tetragonal NbHfCN (P4/mmm, No. 123)
functional: PBEsol
lowest Γ-point phonon frequency excluding acoustic modes (imaginary reported as negative): 174.5 cm⁻¹
phonon-limited in-plane resistivity ρab at room temperature: 17.37 uOhm cm
c-axis electron-phonon resistivity at room temperature: 17.67 uOhm cm
total EPC strength λ: 0.774
electron mean free path λ (300 K): 4.470 nm

orthorhombic BaNi5Ga3 (Cmcm, No. 63)
functional: r²SCAN
D_calc: 7.51 g cm⁻³
energy relative to competing phases: 58 meV per atom
cohesive energy: 4.05 eV atom⁻¹
Fermi-level density of states: 0.44 per eV per atom

rhombohedral Eu2PCl (R-3m, No. 166)
functional: r2SCAN+rVV10
D_calc: 5.81 g cm⁻³
energy relative to competing phases: -38 meV per atom
cohesive energy: 4.40 eV atom⁻¹
Fermi-level density of states: 0.41 per eV per atom

MgSe (P42/mnm)
functional: r2SCAN+rVV10
D_calc: 3.16 g cm⁻³
cohesive energy: 3.68 eV atom⁻¹
lab value: MgSe (phase not stated): cohesive energy = 662 kJ/mol (heats of formation); MgSe (rock salt, Fm-3m): density = 4.2 g/cm³

BP containing 10^18.5 Ge atoms/cm³, grown at 1100 °C and anion richness 0.3 (0 = anion-poor, 1 = anion-rich)
functional: VASP (PBEsol)
remark: in holes, at the solubility limit
log10 of the doping limit per cubic centimeter: 17.41

YInF6 (P-6), (10-10) surface, against: GaAs
functional: band alignment (HSE06, as a correction to r2SCAN+rVV10)
HSE06 CBO vs. GaAs at the lowest-energy facet: -0.07 eV
hybrid-functional (HSE06) hole barrier ΔEv from GaAs for the most stable surface: 5.79 eV
lower of the HSE06 electron and hole injection barriers from GaAs: -0.07 eV

tetragonal RbSrBi (P4/nmm, No. 129)
functional: DD-RSH-CAM with spin-orbit coupling
calculated bandgap difference (lowest direct − fundamental, DD-RSH-CAM): 0.00 eV

monoclinic K2HfS3 (C2/m, No. 12), gap: HSE06, wavelength: 589, thickness: 500
functional: r2SCAN with independent particles and HSE06's gap
spread in the absorption edge across light polarizations: 0.05 eV
linear absorption coefficient at a wavelength of 589 nm: 0.00 per μm
high-frequency dielectric constant ε∞ in the independent-particle approximation: 4.92
νd: 12.0

Lu2InN3 (P-3m1)
functional: PET-MAD-S 1.6 (machine-learned potential)
ΔHf: -1.4 eV atom⁻¹

tetragonal NaMn2As2 (I4/mmm, No. 139)
functional: r²SCAN
magnetic moment per atom: 0.0 μB per atom

orthorhombic Ba2In2O5 (Ima2, No. 46), +2% uniaxial strain along [100]
functional: PBEsol
energy relative to the unstrained structure: 1.741 meV per atom
stress along the uniaxial loading direction (positive for tension): 1.743 GPa

trigonal BaGe2 (P-3m1, No. 164)
functional: r²SCAN
D_calc: 5.60 g cm⁻³
energy relative to competing phases: 26 meV per atom
cohesive energy: 3.87 eV atom⁻¹
Fermi-level density of states: 0.10 per eV per atom
lab value: BaGe2 (orthorhombic BaSi2 type, Pnma): density = 5.14 g/cm³

triclinic P2Br4 (P-1, No. 2)
functional: HSE06
calculated minimum direct energy gap: 3.05 eV

rhombohedral K2Sn2O3 (R-3m)
functional: GW (G0W0@PBE)
calculated lowest direct band-gap energy E_dir: 2.003 eV

Bi4Re2O13 (P1)
functional: r²SCAN
high-frequency dielectric constant: 4.77

monoclinic ordered Rb0.5Li0.5F (C2/c, No. 15), +2% uniaxial strain along [100]
functional: HSE06@PBE
calculated lowest direct band-gap energy E_dir: 8.596 eV

cubic Zr6FeSb (Fm-3m, No. 225)
functional: PBE
magnetic moment per atom: 0.0 μB per atom

alpha-MgH2 (P42/mnm)
functional: r²SCAN
magnetic moment per atom: 0.0 μB per atom

Th2TcAl3 (R-3m)
functional: r²SCAN
magnetic moment per atom: 0.0 μB per atom

rhombohedral NiMnCr2O6 (R3, No. 146)
functional: r2SCAN+U
largest atomic magnetic moment: 2.95 μ_B
saturation magnetic polarisation Js: 0.85 T
energy change from FM to the most stable non-FM ordering: -32 meV per magnetic atom

cubic LiCaN (F-43m, No. 216)
functional: r2SCAN+rVV10
volume per atom: 14 Å3/atom

tetragonal LiBa2LuSi2 (P-4m2, No. 115)
functional: r²SCAN
volume per atom: 29 Å3/atom

monoclinic Cd5Zr2Se4Cl10 (P2, No. 3)
functional: r2SCAN+rVV10
hole density-of-states effective mass: 1.16 m0
splitting between the top two valence bands at the VBM: 0.08 eV
closest approach in energy of the top valence band to the next lower band around the VBM: 0.02 eV
absolute VBM offset between spin channels: 0.00 eV

orthorhombic CaPbTi2O6 (Pmc21, No. 26)
functional: r²SCAN
D_calc: 6.14 g cm⁻³
energy relative to competing phases: 21 meV per atom
cohesive energy: 6.11 eV atom⁻¹

monoclinic MgHg3S3Se (Pm, No. 6), +2% biaxial strain in the (001) plane
functional: PBE
volume per atom: 27 Å3/atom

tetragonal Gd5Au10Cd3In2 (I4/mmm, No. 139)
functional: r²SCAN
D_calc: 12.96 g cm⁻³
energy relative to competing phases: -1 meV per atom
cohesive energy: 3.82 eV atom⁻¹
Fermi-level density of states: 0.47 per eV per atom

cubic CsAu (Pm-3m, No. 221), +1.2% biaxial strain in the (110) plane
functional: PBEsol
D_calc: 7.542 g cm⁻³
⟨dNN⟩: 3.590 angstrom
minimum first-shell coordination distance d_min of Au: 3.590 angstrom
longest Au–X distance (X = first-shell neighbor): 3.637 angstrom
strain along the (110) plane normal: -0.752 %
lab value: unstrained CsAu (CsCl type, Pm-3m): density = 7.065 g/cm³

MoVC2 (R3m)
functional: r2SCAN+SOC
density of states N(E) averaged over approximately EF ± 0.2 eV: 0.665 states/eV per atom
mean magnitude of the group velocity on the Fermi surface: 3.461 10⁵ m/s

tetragonal ordered Al0.5Ga0.5Sb (P-4m2, No. 115)
functional: PBE
alloy formation enthalpy from the F-43m parent compounds GaSb and AlSb: 3.271 meV per atom

3C-GaP, -2.25% biaxial strain in the (001) plane
functional: PBEsol
volume per atom: 20 Å3/atom
lab value: unstrained GaP (F-43m): volume = 20.24 Å³/atom (diffraction)

2H-LiTaSe2
functional: r²SCAN
D_calc: 7.97 g cm⁻³
cohesive energy: 4.80 eV atom⁻¹

hexagonal Zr6CuBi2 (P-62m, No. 189)
functional: PBEsol with the coupling to phonons
linear specific heat coefficient: 25.58 mJ/(mol K²)